First-principles data

| compound | space group | measured | method | V/N [Å^3/atom] |
|---|---|---|---|---|
| MgAu5Al | P4/mmm | - | OFR2 | 17.4 |
| monoclinic In$_{2}$AuAg$_{6}$ | C2/m | - | DFT (r2SCAN) | 18.2 |
| CsP2IO8 | C2/m | - | DFT (r2SCAN) | 16.6 |
| rhombohedral Cd$_{4}$NaAs$_{3}$ | R$\bar{3}$m | volume = 24.12 Å³/atom (200 K, diffraction) | DFT (r2SCAN) | 24.6 |